GGA-PBEsol gives Al2HgSe4 in I-4, #82 (in the HgAl2S4 lattice) an elastic stiffness constant C33 of 85.56 GPa, an elastic stiffness constant C44 of 33.20 GPa, an isotropic Poisson ratio (VRH) of 0.361, a longitudinal wave speed cL in a polycrystal of 4.055 km/s, a vt (polycrystal) of 1.893 km/s and a θD^el of 226.0 K. GGA-PBEsol gives K3RhSn in P4/nmm a calculated density of 2.55 g/cc and an electronic density of states at the Fermi level N(EF) of 0.46 per eV per atom. PBE+U predicts that AlCrF6Na in Pc, #7 (remark: the magnetic order is undecided) has a largest site-resolved magnetic moment of 3.15 μB, a Js of 0.42 T and a ferromagnetic stabilization energy relative to the lowest competing magnetic order of 0.0 meV per magnetic atom. HSE06 with charge correction, and PBE+U band edges corrected to HSE06 predicts that Ga32In4N36 with the Ca–S pair defect has a trap energy ET − EV of 0.5273 eV and a photoluminescence (PL) transition energy of 1.91 eV. r2SCAN+rVV10 predicts that Ag3AsO4 in I-42m has a net spin moment of 0.00 Bohr magnetons per atom. PBEsol, at 300 K with vibrations predicts that BNbO4 in I4_1/amd, #141 has an atomic volume at 300 K with phonon contributions (PBEsol) of 8.91 Å³/atom. Experimentally, it has a volume of 8.81 Å³/atom (diffraction). r2SCANh predicts that BiGe2P3 in Pnma, #62 has an enthalpy of formation of 0.01 eV/atom. rev-vdW-DF2 gives a sheet of CrPI in R3m (2 layers) an energy of cleavage of 0.44 J/m^2. r2SCAN+rVV10 gives C2O4Zn in P2_1/c, #14 (remark: without LO-TO splitting) a maximum zone-center phonon frequency (no LO-TO splitting) of 1633 cm^-1. r2SCAN+rVV10 predicts that Ag2Cl6Te in P-31m, #162 has a calculated density of 4.16 g/cc, a decomposition energy ΔEd (compound minus competing phases) of 21 meV per atom and an atomization energy per atom of 2.58 eV/atom. GGA-PBEsol predicts that the (110) surface of C2Hf2OTi in I4/mmm, #139 (film thickness 6.8 Å) has a surface energy γ of 1.58 J/m^2. HSE predicts that PH4Br in P4/nmm has a theoretical E_gap of 5.31 eV.